| compound | space group | system | functional | remark | theoretical bandgap [eV] | measured |
|---|---|---|---|---|---|---|
| monoclinic UO₂(SO₄) | P2₁/c, no. 14 | - | HSE06+D3 | - | 4.35 | - |
| trigonal ordered Sn₀.₂₅Si₁.₇₅GeC | P3m1, no. 156 | under 10 GPa pressure | r2SCAN meta-GGA | - | 0.00 | - |
| tetragonal BaBiO₂I | I4mm, no. 107 | - | HSE06 hybrid DFT | - | 2.90 | - |
| cubic Ba₂SrWO₆ | Fm3̄m, no. 225 | - | PBE0 | - | 5.03 | - |
| (101̄0) wurtzite AlP surface | - | 13.4 Å thick layer | PBE0@PBE | - | 3.15 | bulk AlP (phase not stated): band gap 2.5 eV (rounded value) |
| BeTe | F-43m | at 1.5 GPa | HSEsol | - | 2.49 | BeTe (F-43m) at ambient pressure: band gap 2.8 eV (indirect) |
| orthorhombic TiMoN₂ | Imm2, no. 44 | -2.4% (001) biaxial strain, out-of-plane dimension fixed | WC | - | 0.00 | - |
| (112̄0) rhombohedral ordered Cd₀.₅Zn₀.₅Te surface | R3m, no. 160 | 6.6 Å thick layer | PBE0@PBE | - | 2.97 | - |
| tetragonal SmSF | P4/nmm, no. 129 | - | r2SCAN meta-GGA | 4f levels left out | 1.65 | band gap 2.53 eV (optical absorption edge) |
| rhombohedral AlO₂H | R3̄m, no. 166 | - | GGA-PBE | - | 5.68 | - |
| rock-salt BaO | Fm-3m | - | HSE06@PBE | - | 3.33 | band gap 4.2 eV (single crystal) |
| rhombohedral BiIrF₆ | R3̄, no. 148 | - | HSE06 hybrid DFT | - | 3.23 | - |
| monoclinic Y₄MnFe₃O₁₂ | P2₁/c, no. 14 | - | r2SCAN meta-GGA | - | 0.30 | - |
| cubic Cs₂CaMgF₆ | Fm3̄m, no. 225 | - | r2SCAN meta-GGA | - | 8.35 | - |
| orthorhombic BaSiO₃ | Pnma, no. 62 | - | r2SCAN+rVV10 | - | 4.84 | - |
| trigonal CsSb | P3₁21, no. 152 | - | DD-r2SCANH with spin-orbit coupling | - | 1.73 | CsSb (P212121): band gap 0.8 eV |
| monoclinic ordered Ta₀.₂₅Nb₀.₇₅N | C2, no. 5 | - | BLYP | - | 0.41 | - |
| orthorhombic CsGaS₂ | I222, no. 23 | - | HSE06 hybrid DFT | - | 4.01 | - |
| chalcopyrite AgGaSe2 | I-42d | - | PBE0@PBE | - | 1.96 | band gap 1.7 eV (optical absorption edge) |
| tetragonal Ta₃HfC₄ | P4/mmm, no. 123 | constrained to the Ta₃TiC₄ lattice | LDA+SOC | - | 0.00 | - |
| CdNi2O4 | I41/amd | - | r2SCAN meta-GGA | - | 0.00 | - |
| fluorite CaF₂ | - | - | HSE06@PBE | - | 9.42 | band gap 12.2 eV (fluorite, low temperature) |
| orthorhombic LaRhIn₂ | Cmcm, no. 63 | - | r2SCAN meta-GGA | - | 0.00 | - |
| tetragonal TiWTc₂ | I4/mmm, no. 139 | - | r2SCAN meta-GGA | - | 0.00 | - |